Simulation summary

compound & symmetry & system & experiment & method & result \\
\hline
Ca$_{2}$GaAl & P4/mmm, no. 123 & - & - & r2SCAN & reflectivity (450 nm) 60 %; reflectivity (550 nm) 53 %; reflectivity (633 nm) 65 %; reflectivity (650 nm) 64 % \\
CoPt & P-3m1 & on the lattice of CoNi & unstrained CoPt (P4/mmm): net moment = 1.2 μB/atom & LDA & net spin moment 0.90 μ_B/atom \\
Ta$_{2}$MnFe$_{3}$ & R$\bar{3}$m, no. 166 & - & - & r2SCAN & volume per atom 13.4 Å^3/atom \\
Ca3Ni3Ga & Cmcm & - & - & r2SCAN & calculated E$_{gap}$ 0.00 eV \\